First-principles data

monoclinic Li2SO4·H2O (No. 4) | r²SCAN | r.m.s. amplitude of vibration of lithium parallel to the a axis at 298 K 0.132 angstrom | √⟨u_b²⟩ of Li at 298 K 0.130 angstrom | square root of the c-axis mean-square displacement (MSD) of Li at 298 K 0.126 angstrom | r.m.s. amplitude of vibration of hydrogen parallel to the a axis at 298 K 0.193 angstrom | √⟨u_b²⟩ of H at 298 K 0.251 angstrom | square root of the c-axis mean-square displacement (MSD) of H at 298 K 0.223 angstrom
rhombohedral TiCa3O4 (No. 166) | r2SCAN+U | B0 127 GPa
trigonal MoNpTlO6 (No. 163) | r2SCAN+U | magnetisation μ0M 0.15 T
trigonal Be2MgAs2 (No. 164), CB electrons | HSE06 + spin-orbit coupling | maximum PF/τ at 300 K 4.7 ×10¹⁰ W/(m K² s) | maximum PF/τ at 600 K 13 ×10¹⁰ W/(m K² s) | maximum PF/τ at 900 K 29 ×10¹⁰ W/(m K² s)
tetragonal NbTlAg2O4 (No. 121) | SCAN (remark: doubtful: it relaxed to a cell whose proportions differ from the given one's by over 8%) | computed lowest direct bandgap 2.388 eV
tetragonal Hg2SiTe4 (No. 82), temperature: 300 | Boltzmann equation in r2SCAN+rVV10 | directionally averaged lattice thermal conductivity κL at 300 K from the r2SCAN phonon BTE 1.17 W/m-K | lattice contribution to the thermal conductivity along the least conducting axis at 300 K, calculated by solving the BTE with the r²SCAN functional 0.87 W/m-K | r2SCAN Boltzmann-transport lattice thermal conductivity anisotropy (highest/lowest direction) at 300 K 1.52 | mean relative phonon linewidth at 300 K (BTE, r2SCAN) 3.19 % | fraction of the phonon thermal conductivity carried by interband tunneling at 300 K (r2SCAN BTE) 4.97 %
C10H7Cl2NO (P-1) | r2SCAN+rVV10 | volume 10.7 Å³ per atom [experiment: volume 11.49 Å³/atom (290 K, diffraction)]
monoclinic GaFe6 (No. 12) | r²SCAN | maximum local magnetic moment 2.71 Bohr magnetons | magnetisation μ0M 2.13 T | absolute spin polarisation at the Fermi level 32 % | magnetic energy difference ΔE = E_other − EFM (lowest-energy other order) 107.8 meV per magnetic atom
CuInTe2(110) on top of AgAlTe2(110) | r2SCAN+rVV10 | interfacial work of separation 0.89 J m-2 | shortest interatomic distance across the interface 2.60 angstrom | interface dipole -0.07 eV
Tl2MoI6 (R-3) | r2SCAN+rVV10 | interlayer slip barrier per unit area 4.13 meV/Å^2 | interlayer sliding barrier (at the harder gap if there are two) 4.13 meV/Å^2
tetragonal Al2VNb (No. 123) | r²SCAN | real permittivity ε′ at 633 nm -5.8 | imaginary dielectric function ε2(633 nm) 21
hexagonal Ga2Au2HfBa (No. 187) | r²SCAN | DOS near EF (about ±0.2 eV) 0.449 states/eV per atom | orientationally averaged unscreened plasma frequency 3.251 eV | ab-plane unscreened plasma frequency 3.739 eV | ωp ∥ c 1.938 eV | (ρλ)_avg over directions 24.81 10⁻¹⁶ Ω m² | basal-plane ρλ 22.21 10⁻¹⁶ Ω m²
orthorhombic PbBa (No. 63) | r2SCAN + spin-orbit coupling (remark: The undoped crystal's own electrons and holes change the coefficient by 10 μV/K or more up to 10²¹ per cm³ at 300 K, up to 10²¹ at 600 K and up to 10²¹ at 900 K, and the second set's often at heavier doping and lower temperature too. Those values, of which some even have their sign reversed, hang on the overlap, and on giving electrons and holes the same relaxation time. r2SCAN can close a real gap. HSE06 gives these bands no gap) | electrical conductivity per relaxation time σ/τ of the undoped material at 300 K 78 ×10¹⁸ per Ω m s | electrical conductivity per relaxation time σ/τ of the undoped material at 600 K 78 ×10¹⁸ per Ω m s | electrical conductivity per relaxation time σ/τ of the undoped material at 900 K 80 ×10¹⁸ per Ω m s
Mg7Pd2Ag (P3m1) | r²SCAN | perceptual lightness L* 89 | a* (CIELAB colour) 7 | b* value 4 | C* 9
orthorhombic In4Se3 (No. 58) | PET-MAD-S 1.6 (machine-learned potential) | ΔHf -0.57 eV per atom
PtSn(10-10) on top of orthorhombic perovskite BaTiO3(010) | r2SCAN+rVV10 (remark: this method failed a lab check: work of separation) | interfacial work of separation 0.97 J m-2
orthorhombic AuTiP (No. 62) | r2SCAN+rVV10 | magnetic moment 0.00 μB/atom
tetragonal PtRhFe2 (No. 123), (0 0 1) face, outermost layer 2 Fe, subsurface RhPt and, on the other side, outermost layer RhPt, subsurface 2 Fe | r²SCAN | average surface energy 2.63 J m-2 | average isotropic surface stress (positive = tensile) 2.4 N/m
La2BiH3 (C2/m) | r2SCAN shifted to the HSE06 gap + spin-orbit coupling | 589 nm refractive index along an indicatrix axis inclined at 14° to a 3.19 | RI at 589 nm (along b) 3.19 | index of refraction at 589 nm for light polarized 39° from the c-axis 3.66
Ca3Ta2O3S4 (P63) | HSE12s (remark: doubtful: the average over energy may be far from the value at the Fermi level itself, and can even change the other way) | DOS near EF (about ±0.4 eV) 0.225 states/eV per atom
ScMn2Si2 (I4/mmm) | r²SCAN | wavelength at the reflectance minimum 500 nm | reflectivity at the bottom of the spectral dip 46 %
monoclinic Bi2Sn2Au3 (No. 12) | r2SCAN+rVV10 | mean net atomic charge of Au from Bader analysis -0.70 e | mean net atomic charge of Sn from Bader analysis 0.51 e | mean net atomic charge of Bi from Bader analysis 0.53 e
AlB2-type TiB2 (No. 191), T = 600 K | r²SCAN | 100 × F_cubic/F_harmonic at classical thermal displacements 16 | four-phonon percentage of the total scattering rate of heat-carrying phonons 3 | percent of lattice heat conduction due to interband phonon tunneling 0.00
orthorhombic Al3Ga (No. 47) | r²SCAN | shortest Al–Al distance 2.80 angstrom | shortest Ga–Al bond length 2.82 angstrom
hexagonal GaZn3YBaO7 (No. 186) | r²SCAN | volume 13.8 Å³ per atom
orthorhombic Sn2PO4Cl (No. 40), CB electrons | HSE06 + spin-orbit coupling | Seebeck coefficient at 600 K and a carrier concentration of 1e+18 cm⁻³ -611 μV K⁻¹ | Seebeck coefficient at 600 K and a carrier concentration of 1e+19 cm⁻³ -413 μV K⁻¹ | Seebeck coefficient at 600 K and a carrier concentration of 1e+20 cm⁻³ -225 μV K⁻¹ | Seebeck coefficient at 600 K and a carrier concentration of 1e+21 cm⁻³ -81 μV K⁻¹
orthorhombic TaCrBiO6 (No. 35) | r2SCAN+U | magnetic moment 0.00 μB/atom
apatite Ca5P3O12F, T = 300 K | r²SCAN | median vg of heat-carrying phonons 3.5 km s⁻¹
Zr2MnPd (P4/mmm) | r²SCAN | shortest Zr–Pd bond length 2.91 angstrom | shortest Zr–Mn bond length 2.92 angstrom
monoclinic Hf4Gd2O11 (No. 8) | r²SCAN | D_calc 9.64 g/cm^3 | energy above the convex hull of competing phases -14 meV per atom | cohesive energy (E_coh) 7.62 eV per atom
orthorhombic Pb3GeS4 (No. 38) | MACE-MPA-0 (machine-learned potential) | lowest ω_opt(Γ) (< 0 if imaginary) -106.1 cm-1
stibnite Sb2S3 (Pnma), at 300 K | r2SCAN+rVV10 | median group speed of heat-carrying modes in the direction of best heat conduction 1.8 km s⁻¹ | τ_median of heat carriers along the axis of largest κ 4.5 ps